Simulation summary

At the HSE06 hybrid DFT level, double perovskite WCdSr2O6(010) surface (#14) (O termination above O, from the bulk band edges) shows an E_vac − E_VBM of 7.23 eV. According to HSE06 hybrid DFT, Ta2Mg3O8(010) surface (#15) (2 Mg termination above 2 O, from the bulk band edges) has an E_vac − E_VBM of 7.97 eV. In the lab, AlN (P63mc) shows a surface ionisation energy of 9.5 eV (air-exposed epitaxial film, unchanged after sputter and anneal, synchrotron ARUPS). At the r2SCAN meta-GGA level, the (11-20) surface of wurtzite AlN (P63mc) (ending in AlN over AlN, from the bulk band edges) shows an E_vac − E_VBM of 6.16 eV. Experiment gives SrTiO3 (cubic perovskite, Pm-3m) a surface ionisation energy of 7.5 eV ((001) face, photoelectron spectroscopy). According to HSE06 hybrid DFT, the (001) surface of tetragonal SrTiO3 (I4/mcm) (ending in SrO over TiO2, from the bulk band edges) has an E_vac − E_VBM of 4.44 eV. At the r2SCAN+D3(BJ)+SOC level, perovskite HfSrS3(100) surface (t_film = 3.5 Å) shows an E_vac − E_VBM of 5.35 eV. According to DFT (PBEsol), the (001) surface of FeSeS (P213) (5.5 Å film) has an E_vac − E_VBM of 4.86 eV. At the r2SCAN+rVV10 level, SnCdCu2Te3S(110) surface (#8) (a half-occupied layer of Cd termination above Te, from the bulk band edges) shows an E_vac − E_VBM of 4.79 eV. At the r2SCAN+U level, MoAlO4(010) surface (#65) (O termination above AlMoO2, from the bulk band edges) shows an E_vac − E_VBM of 6.82 eV. At the HSE06 hybrid DFT level, MgPSeS2(001) surface (#12) (Se termination above 2 S, from the bulk band edges) shows an E_vac − E_VBM of 6.92 eV. At the SG4 level, PbCsAs(010) surface (#160) (t_film = 6.5 Å) shows an E_vac − E_VBM of 2.91 eV. At the HSE06 hybrid DFT level, InS(211) surface (#139) (S termination above In, from the bulk band edges) shows an E_vac − E_VBM of 4.90 eV. At the r2SCAN+rVV10 level, SnPbTe2(001) surface (#123) (SnTe termination above PbTe, from the bulk band edges) shows an E_vac − E_VBM of 4.12 eV. At the r2SCAN meta-GGA level, Ti2Zn3O7(100) surface (#36) shows an E_vac − E_VBM of 6.47 eV. At the r2SCAN meta-GGA level, the (11-1) surface of YBiO4 (P2/c) shows an E_vac − E_VBM of 7.08 eV. According to r2SCAN meta-GGA, Ti2Ca2SrO7(110) surface (#139) has an E_vac − E_VBM of 6.12 eV. At the r2SCAN meta-GGA level, spinel Ga2ZnO4(100) surface shows an E_vac − E_VBM of 6.34 eV.